The ionization energy is 10.36 eV for sulfur, 7.90 eV for germanium, 17.42 eV for fluorine, 7.83 eV for rhenium, 7.73 eV for copper, 7.64 eV for nickel, 10.49 eV for phosphorus, 8.42 eV for polonium, 5.58 eV for lanthanum and 5.58 eV for promethium.